Simulation summary

Calculations on Na2MnV2Se6 (C2/m) with r²SCAN yield an E above hull of 0.0 meV/atom, an atomisation energy per atom of 3.75 eV per atom, an electronic density of states at the Fermi level N(EF) of 0.13 per eV per atom, an unenhanced Sommerfeld coefficient γ of 3.3 mJ/(mol K²) and a ρ of 4.59 g/cm^3.
Calculations on BaNiSnGe2 (Fmm2) with PBEsol+DMFT yield an electronic heat capacity coefficient of 4.750 mJ/(mol K²).
Calculations on Mg3Ca (Pm-3m) with PET-OMAD-S (machine-learned potential) yield a lowest q = 0 optical phonon frequency ν_opt (minus sign if imaginary) of 141.7 1/cm, a mean coefficient of linear thermal expansion at T = 300 K of 25.51 10⁻⁶/K, an overall Grueneisen parameter (T = 300 K) of 1.496, a Cp (300 K) of 98.56 J/(mol K) and a third-law entropy at 298.15 K of 139.72 J/(mol K).
Calculations on V2Mn (I4/mmm) with r²SCAN yield an E above hull of 13 meV/atom, an atomisation energy per atom of 4.33 eV per atom, an electronic density of states at the Fermi level N(EF) of 0.49 per eV per atom, an unenhanced Sommerfeld coefficient γ of 3.48 mJ/(mol K²) and a ρ of 7.02 g/cm^3.
With PBEsol+DMFT, we obtain for the (11-20) face of RhNi2Te6 (P-31m) (6.7 Å film) an electronic heat capacity coefficient of 25.623 mJ/(mol K²).
When Ni3Sn (P63/mmc) is measured, the Sommerfeld coefficient is 9 mJ/(mol K²) (from the heat capacity, on a polycrystal). Calculations on D019 Ni3Sn with PBEsol+DMFT yield an electronic heat capacity coefficient of 6.940 mJ/(mol K²).
With r2SCAN+rVV10, we obtain for Y2IrTe (R-3m) an E above hull of 102 meV/atom, an atomisation energy per atom of 5.85 eV per atom, an electronic density of states at the Fermi level N(EF) of 0.62 per eV per atom, an unenhanced Sommerfeld coefficient γ of 5.84 mJ/(mol K²), a ρ of 7.89 g/cm^3 and a SOC-corrected formation energy of -1.118 eV per atom.
With r²SCAN, we obtain for Rh5Pd (P4/mmm) an E above hull of 37 meV/atom, an atomisation energy per atom of 5.18 eV per atom, an electronic density of states at the Fermi level N(EF) of 1.49 per eV per atom, an unenhanced Sommerfeld coefficient γ of 21.00 mJ/(mol K²) and a ρ of 12.35 g/cm^3.